DFT results

Task: estimate the r2SCAN+rVV10 result for Na2Sr3PaS6 in C2/m.
Answer: calculated band gap 0.8 eV

Q: What does PBEsol give for AlIn3SbAs3 in #38?
A: The formation energy is -0.2 eV per atom.

Q: What does HISS give for Li2RaPbSe4 in I-42m?
A: The calculated band gap is 2.1 eV.

Task: estimate the r2SCAN result for Ag4CuSc5 in #123.
Answer: reflectance (450 nm) 37 %, reflectance (550 nm) 33 %, reflectance (633 nm) 44 % and reflectance (650 nm) 47 %

Q: What does r2SCAN give for AlScTeO6 in #163?
A: The nearest neighbours (Al–O) is 1.90 Å, the nearest neighbours (Te–O) is 1.92 Å and the nearest neighbours (Sc–O) is 2.15 Å.

Task: estimate the r2SCAN result for scandium tantalate in #14 (at 600 K).
Answer: median free path (heat carriers) 6.9 nm, median speed (heat carriers) 3.2 km/s and median lifetime (heat carriers) 2.2 ps

Task: estimate the r2SCAN result for Cs2HOCl in #11.
Answer: lowest optical phonon at the zone centre (negative if imaginary) 30.05 cm⁻¹, mean electronic relative permittivity 2.478 and long-wavelength refractive index (mean over directions) 1.574

Q: What does r2SCAN+rVV10 give for CrFr4Te4 in #121?
A: The net magnetic moment is 0.0 μB per atom.

Q: What does r2SCAN+rVV10 give for Na2TlNbS4 in Fmm2?
A: The hole mass (along a) is 0.46 m_e, the hole mass (along c) is 0.81 m_e and the hole mass (along b) is 2.7 m_e.

Task: estimate the revPBE+D3 result for cubic Laves phase Rh2Gd.
Answer: formation energy -0.7 eV per atom
In experiments on it, the formation enthalpy is -196 kJ/mol (by direct synthesis calorimetry).

Task: estimate the r2SCAN result for HfSn2GeN4 in #8 (+3% uniaxial strain along [010], other dimensions held).
Answer: calculated smallest direct gap 1.987 eV

Q: What does r2SCAN+rVV10 give for RbLi2SbS4 in I-42m?
A: The electron mass (in the ab plane) is 0.81 m_e and the electron mass (along c) is 0.66 m_e.

Q: What does r2SCAN shifted to the HSE06 gap give for RhFr3H6 in #225?
A: The refractive index at long wavelengths is 1.93, the electronic permittivity is 3.73, the refractive index at 589 nm is 1.99, the Abbe number is 23, the onset of direct absorption at 1 per μm is 4.72 eV and the calculated onset above band gap is 0.49 eV.

Task: estimate the r2SCAN+rVV10 result for Sr3Ba3As4P2 in #189.
Answer: energy above hull 19 meV/atom, cohesive energy 3.93 eV/atom and density 4.44 g/cm³

Task: estimate the r2SCAN+rVV10 with HSE06 band edges result for a substitutional Sb impurity at the Ge site (Sb_{Ge}) in Cd2GeSiAs4 in #82 (in the growth that favours it most).
Answer: formation energy with Fermi level in mid gap 0.72 eV

Task: estimate the r2SCAN result for MnHfBa2O6 in #225 (remark: not the ground state; doubtful).
Answer: hole mass (harmonic mean over directions) 1.230 m_e